DFT results

Q: What does PBEsol give for V2NiAl2B2 [No. 65]?
A: The volume is 10.5 Å^3/atom.

Q: What does r2SCAN give for Li4CaSeI4 [No. 156]?
A: The volume is 31.3 Å^3/atom.

Q: What does PET-OMat-S (machine-learned potential) give for Cu7Fe [No. 139]?
A: The volume is 11.9 Å^3/atom.

Task: estimate the HISS result for AlGaCO [No. 25].
Answer: volume 11.4 Å^3/atom

Measurements on SmOCl (P4/nmm) find a volume of 17.76 Å³/atom (diffraction).
Task: estimate the r2SCAN result for PbFCl-type samarium oxychloride.
Answer: volume 17.9 Å^3/atom

Task: estimate the r²SCAN+U result for MoO(SO4) [No. 2].
Answer: volume 12.6 Å^3/atom

Q: What does r2SCAN give for Y2RhAuC [P4/mmm]?
A: The volume is 19.1 Å^3/atom.

Q: What does PET-MAD-S 1.6 (machine-learned potential) give for cesium bromodiiodide [No. 62]?
A: The volume is 44.8 Å^3/atom.

Q: What does r2SCAN give for CuAu5Ge [No. 15]?
A: The volume is 17.5 Å^3/atom.

Q: What does r2SCAN give for Cs3AcF7 [No. 8]?
A: The volume is 26.0 Å^3/atom.

Q: What does r²SCAN+U give for TlCrMo2O8 [No. 62]?
A: The volume is 15.5 Å^3/atom.

Q: What does SevenNet-0 (machine-learned potential) give for Cr3Rh7 [C2/m] (remark: not the ground state)?
A: The volume is 13.6 Å^3/atom.

In experiments on CrB (Cmcm), the volume is 8.50 Å³/atom (diffraction).
Task: estimate the r2SCAN result for tetragonal chromium monoboride.
Answer: volume 8.2 Å^3/atom

Q: What does r²SCAN+rVV10 give for LiGaSi2SeS [No. 164]?
A: The volume is 20.7 Å^3/atom.

Q: What does r2SCAN give for Zr2Ni2In [P4/mbm]?
A: The volume is 17.1 Å^3/atom.

Q: What does r2SCAN give for Sr5Pd2Au [No. 140]?
A: The volume is 31.9 Å^3/atom.

Task: estimate the r²SCAN+rVV10 result for SrAu2Bi3 [C2/m].
Answer: volume 27.9 Å^3/atom

Q: What does r²SCAN+rVV10 give for Sn4SbTe7 [No. 164]?
A: The volume is 32.1 Å^3/atom.

Q: What does r2SCAN give for Ga2Hf5N3 [No. 166]?
A: The volume is 14.6 Å^3/atom.

Q: What does r2SCAN give for Lu6CoO12 [R-3]?
A: The volume is 12.2 Å^3/atom.

Q: What does r2SCAN give for Lu7ZrFe8C8 [No. 115]?
A: The volume is 14.7 Å^3/atom.

Task: estimate the r2SCAN result for TbAgGa2 [No. 62].
Answer: volume 19.1 Å^3/atom

Task: estimate the PBEsol result for D022 titanium trialuminide [No. 139].
Answer: volume 15.6 Å^3/atom

Experiment gives RuSe2 (Pa-3) a volume of 17.41 Å³/atom (diffraction).
Task: estimate the r2SCAN result for RuSe2 [Pa-3].
Answer: volume 17.7 Å^3/atom

Task: estimate the HSE06 result for CaLaCo4As4 [No. 123].
Answer: volume 16.6 Å^3/atom

Task: estimate the r2SCAN result for Sc5Se2 [No. 15].
Answer: volume 22.0 Å^3/atom

Q: What does r2SCAN give for RbTl4Np3O12 [No. 229]?
A: The volume is 17.2 Å^3/atom.

Task: estimate the PET-OMAD-S (machine-learned potential) result for NaCu2PSeS3 [No. 8].
Answer: volume 19.2 Å^3/atom

Task: estimate the PBEsol result for Mn2CoGa [No. 216] (ε_biax = +1.6% in the (111) plane) (remark: doubtful).
Answer: volume 11.6 Å^3/atom

Q: What does HSE06+D3 give for CuInTeS [Cc]?
A: The volume is 24.4 Å^3/atom.

Task: estimate the r2SCAN result for BaCoAuP [No. 129].
Answer: volume 21.4 Å^3/atom

Q: What does r2SCAN give for A15 V3Al (remark: doubtful)?
A: The volume is 13.7 Å^3/atom.